Computed values

HSE06 predicts that BiPO4 in P21/m, No. 11 has a high-frequency dielectric constant ε∞ of 3.65, an optical index n of 1.91, a n_max − n_min of 0.117, a reflectance in the transparent region below the gap of 0.098 and a clamped-ion polarisability of 9.13 Å³ per formula unit.

r2SCAN+U and HSE06 predicts that FeZnBaF7 in P21/c, No. 14 has a high-frequency dielectric constant ε∞ of 2.44, a vibrational part of the static dielectric constant of 7.78, an optical index n of 1.56, a n_max − n_min of 0.022, a reflectance in the transparent region below the gap of 0.048 and a clamped-ion polarisability of 10.2 Å³ per formula unit.

r2SCAN gives β-Tm2Si2O7 a high-frequency dielectric constant ε∞ of 3.04, a vibrational part of the static dielectric constant of 5.35, an optical index n of 1.74, a n_max − n_min of 0.058, a reflectance in the transparent region below the gap of 0.074 and a clamped-ion polarisability of 13.4 Å³ per formula unit.

r2SCAN+U and HSE06 predicts that Mn3Sr2O8 in C2/m, No. 12 has a high-frequency dielectric constant ε∞ of 4.83, a vibrational part of the static dielectric constant of 8.36, an optical index n of 2.20, a n_max − n_min of 0.450, a reflectance in the transparent region below the gap of 0.140 and a clamped-ion polarisability of 21.8 Å³ per formula unit.

r2SCAN predicts that Sr2SnO8H8 in P21/c, No. 14 has a high-frequency dielectric constant ε∞ of 2.78, a vibrational part of the static dielectric constant of 5.70, an optical index n of 1.67, a n_max − n_min of 0.020, a reflectance in the transparent region below the gap of 0.062 and a clamped-ion polarisability of 16.6 Å³ per formula unit.

HSE06 predicts that alpha-Li3Sb has a high-frequency dielectric constant ε∞ of 7.28, an optical index n of 2.70, a n_max − n_min of 0.054, a reflectance in the transparent region below the gap of 0.211 and a clamped-ion polarisability of 12.8 Å³ per formula unit.

HSE06 gives Ag2BaGeSe2S2 in C2, No. 5 a high-frequency dielectric constant ε∞ of 6.13, an optical index n of 2.48, a n_max − n_min of 0.199, a reflectance in the transparent region below the gap of 0.180 and a clamped-ion polarisability of 29.9 Å³ per formula unit.

HSE06 predicts that trigonal SbI3 has a high-frequency dielectric constant ε∞ of 6.62, an optical index n of 2.57, a n_max − n_min of 0.363, a reflectance in the transparent region below the gap of 0.194 and a clamped-ion polarisability of 25.6 Å³ per formula unit. As measured, it has an electronic permittivity of 5.3 (in the basal plane), a refractive index of 2.78 (at 589 nm, 298 K) and a size of the birefringence of 0.46 (single crystal, at 700 nm, 295 K, uniaxial negative).

r2SCAN gives AlNa3P2 in Ibam, No. 72 a high-frequency dielectric constant ε∞ of 5.69, a vibrational part of the static dielectric constant of 9.19, an optical index n of 2.38, a n_max − n_min of 0.204, a reflectance in the transparent region below the gap of 0.167 and a clamped-ion polarisability of 19.5 Å³ per formula unit.

HSE06 predicts that Al2HfO5 in Cmcm has a high-frequency dielectric constant ε∞ of 3.22, an optical index n of 1.79, a n_max − n_min of 0.067, a reflectance in the transparent region below the gap of 0.081 and a clamped-ion polarisability of 8.97 Å³ per formula unit.

HSE06 gives Sr2Ba3Si2N6 in C2/c, No. 15 a high-frequency dielectric constant ε∞ of 5.03, an optical index n of 2.24, a n_max − n_min of 0.031, a reflectance in the transparent region below the gap of 0.147 and a clamped-ion polarisability of 32.4 Å³ per formula unit.

HSE06 gives GaCuSrF6 in C2, No. 5 a high-frequency dielectric constant ε∞ of 2.16, an optical index n of 1.47, a n_max − n_min of 0.031, a reflectance in the transparent region below the gap of 0.036 and a clamped-ion polarisability of 8.61 Å³ per formula unit.